First-principles data

Mn$_6$GaSnC$_2$ (P4/mmm, #123) by r2SCAN meta-GGA -> total magnetic moment per atom 0.00 Bohr magnetons per atom
β-Na2S2 (P63/mmc) by PBE+D3 -> average volume per atom 21.1 Å³/atom; vs experiment: Na2S2 (R-3m): volume 26.23 Å³/atom (diffraction)